Calculated properties

As measured, AuIn2 (Fm-3m) at ambient pressure has a band gap of 0 eV (a metal, no gap). optB88-vdW predicts that AuIn2 [Fm-3m] (P = 4 GPa) has a theoretical band gap of 0.00 eV.